First-principles data

formula	space group	system	measured	method	remark	S at 298.15 K [J/(mol K)]
B2CS	I-42d	-	-	DFT (PBEsol)	-	29.080
CaZrP2 (calcium zirconium phosphide)	R-3m	-	-	DFT (PBEsol)	-	105.00
ordered CaS0.25Se0.75	P4/mmm	-	-	r2SCAN meta-GGA	-	65.84
CdGaSbS	R3m	-	-	DFT (PBEsol)	-	148.92
Ca2SbI	R-3m	-	-	PET-OMAD-S (machine-learned potential)	-	177.64
cubic strontium fluoride (SrF2)	-	Pnma symmetry before optimization	standard entropy = 82.1 J/(mol K) (298 K)	PET-OMAD-S (machine-learned potential)	doubtful: a label or description may not fit the structure that was computed	83.79
ordered Hf0.5Ti0.5B2	P6/mmm	-	-	r2SCAN meta-GGA	-	34.86
wurtzite gallium arsenide (GaAs)	P63mc	-	GaAs (F-43m): standard entropy = 64.1 J/(mol K) (298.15 K, adiabatic calorimetry)	DFT (PBEsol)	-	66.52